PtS3SeV (P3m1), no spin
functional: TM
electronic DOS in a window of about ±0.4 eV centered on the Fermi energy: 0.459 states/eV per atom

Mg2InWO6 (P1)
functional: r2SCAN+U
shear modulus μ: 79.6 GPa
E: 206 GPa
Poisson ratio: 0.29
crystallographic density Dx: 6.59 g/cm³
B: 167 GPa
elastic anisotropy index Aᵁ: 0.08

hexagonal delafossite silver ferrite(10-10) surface, AgO2 termination above 2 Fe, from the bulk band edges
functional: r2SCAN+U
surface electron affinity χ: 4.16 eV

Ag2CdGeSe2Te2 (Fmm2)
functional: HSE12s
calculated Eg (direct): 0.572 eV

Ag2GeHgSSe3 (P1)
functional: r2SCANh
net magnetization: 0.00 μ_B/atom

AsBa4O8Y (Cmmm)
functional: HSE06
crystallographic density Dx: 6.222 g/cm³
mean nearest-neighbour distance: 2.177 angstrom
lattice parameter a: 5.746 angstrom
unit-cell parameter b: 13.50 angstrom
c-axis length: 5.790 angstrom
avg. NN distance at the As site (6 neighbors): 1.861 angstrom

MgO2Pt (Cmmm)
functional: r2SCAN
width of the energy range where the principal components of Re ε differ in sign: 1.86 eV
average interband contribution to Im(ε) in the 800–2500 nm range: 8.1

BrCaI2K(010) surface (P2_1/m), 9.2 Å film
functional: r2SCAN
surface electron affinity χ: 1.91 eV

CuGeMnS4 (Imma)
functional: r2SCAN
normalized volume derivative of the magnetic moment, (V/M)(dM/dV): 0.94
B: 82.6 GPa

CrP4 (chromium tetraphosphide) (C2/c)
functional: B3LYP
Debye temperature (ΘD): 613 K

YbCoC2 (Amm2), (111) surface, ending in C over C and Yb and, on the other side, ending in Co over Yb
functional: r2SCAN
surface energy averaged over both terminations: 1.61 J m⁻²
mean direction-averaged surface stress (tensile positive): -0.4 N/m

Ag2N4O8Pd (P2_1/c)
functional: r2SCAN
stiffness matrix element C11: 44.2 GPa
stiffness matrix element C12: 33.0 GPa
stiffness matrix element C13: 17.4 GPa
stiffness matrix element C22: 56.6 GPa
stiffness matrix element C23: 18.0 GPa
stiffness matrix element C33: 26.1 GPa

Se3Sn (P4/nmm)
functional: r2SCAN
remark: doubtful: it relaxed to a cell whose proportions differ from the given one's by over 8%
mean atomic volume: 26.3 Å³/atom

RhSiTe (P21/c), electrons
functional: r2SCAN + spin-orbit coupling
remark: The undoped crystal's own electrons and holes change the coefficient by 10 μV/K or more up to 10¹⁸ per cm³ at 600 K and up to 10¹⁹ at 900 K, and the second set's often at heavier doping and lower temperature too. Those values, of which some even have their sign reversed, hang on the gap, and on giving electrons and holes the same relaxation time. r2SCAN usually makes a gap too narrow. HSE06 gives these bands a gap of 0.95 eV
thermopower at 900 K for a doping level of 1e+18 cm⁻³: 23 μV K⁻¹
thermopower at 900 K for a doping level of 1e+19 cm⁻³: -352 μV K⁻¹
thermopower at 900 K for a doping level of 1e+20 cm⁻³: -322 μV K⁻¹
thermopower at 900 K for a doping level of 1e+21 cm⁻³: -167 μV K⁻¹

Br2Hg3Te2 (I2_13), electron transport
functional: HSE06 + spin-orbit coupling
thermopower at 900 K for a doping level of 1e+18 cm⁻³: -649 μV K⁻¹
thermopower at 900 K for a doping level of 1e+19 cm⁻³: -451 μV K⁻¹
thermopower at 900 K for a doping level of 1e+20 cm⁻³: -258 μV K⁻¹
thermopower at 900 K for a doping level of 1e+21 cm⁻³: -103 μV K⁻¹

α-ZrSi (Pnma)
functional: r2SCANh
lattice parameter a: 6.989 angstrom
unit-cell parameter b: 3.794 angstrom
c-axis length: 5.301 angstrom
expt.: a = 6.968, b = 3.778, c = 5.291 Å (diffraction, on the paper's own axes)

CuTe2Y (P3m1)
functional: r2SCAN+rVV10 shifted to the HSE06 gap
RI (long-wavelength limit): 3.16
clamped-ion dielectric permittivity ε(∞): 9.99
RI at 589 nm: 4.51
optical anisotropy Δn in the long-wavelength limit: 0.008
Δn(589 nm): 0.541
lowest photon energy with direct absorption coefficient α_dir ≥ 1 μm⁻¹: 2.10 eV

Ga4GeSb2Te (I-42m)
functional: r2SCAN+rVV10
energy above the convex hull: 5 meV per atom
cohesive energy: 3.25 eV atom⁻¹
crystallographic density Dx: 5.49 g/cm³
E_form (SOC): -0.208 eV atom⁻¹

Fm-3m ZrO2(111) on P63/mmc Co(0001)
functional: r2SCAN+rVV10
remark: this method missed its lab check
film ε∞,zz (z along the surface normal): 5.34

AlLiSb2Sr (P3m1)
functional: r2SCAN+rVV10
in-plane (ab) hole effective mass: 0.33 m0
c-axis hole effective mass: 0.66 m0

KNO2 (Cm)
functional: r2SCAN
highest infrared-active longitudinal optical mode frequency: 1361 cm-1

AgEuF6Fr2 (Fm-3m)
functional: r2SCAN
mean atomic volume: 20.4 Å³/atom

BeC2N4Sr (Pnma)
functional: r2SCAN+rVV10
shear modulus μ: 16 GPa
E: 45 GPa

Bi substituting for Si at the PtSi(001)/Si(001) interface, 0.84×10¹⁴ per cm²
functional: r2SCAN
remark: the Fermi level reaches a band edge; an idealized interface; this method failed its lab check
electron SBH: 0.58 eV
hole Schottky barrier height: 0.20 eV

Fe5Pt3 (Cmmm)
functional: r2SCAN
Drude plasma frequency: 5.75 eV
root-mean-square Fermi velocity: 5.72 ×10⁵ m/s
ρ0 × λ: 11.1 ×10⁻¹⁶ Ω m²
plasma frequency along the direction where it is lowest: 5.62 eV
largest principal plasma frequency: 5.98 eV
ρ0λ along the best axis: 10.3 ×10⁻¹⁶ Ω m²

F5ScZn (C2/c), electron transport
functional: HSE06 + spin-orbit coupling
thermopower at 300 K for a doping level of 1e+18 cm⁻³: -438 μV K⁻¹
thermopower at 300 K for a doping level of 1e+19 cm⁻³: -246 μV K⁻¹
thermopower at 300 K for a doping level of 1e+20 cm⁻³: -94 μV K⁻¹
thermopower at 300 K for a doping level of 1e+21 cm⁻³: -3 μV K⁻¹

B2TaW(102) surface (Pmc2_1)
functional: RPBE
N adsorption energy (RPBE): -1.21 eV

FeMg14O16V (P4/mmm)
functional: r2SCAN+U
E_f: -2.88 eV atom⁻¹

Br2CaI2Rb2 (I4/mmm)
functional: r2SCAN+rVV10
mean atomic volume: 40.9 Å³/atom

NiO6PuZn (C2/c)
functional: r2SCAN+U
calculated band-gap energy: 0.94 eV

BBeW2 (Amm2)
functional: the Boltzmann equation for a metal (r2SCAN, scaled by Ziman's formula, with PBEsol's spin-orbit correction)
phonon contribution to the electrical resistivity at 77 K (Ziman formula): 2.06 μΩ-cm

AuHK (C2/m)
functional: r2SCAN
absolute value of eQV_zz/h at the hydrogen nucleus: 0.065 MHz
highest H NQR frequency: 0.049 MHz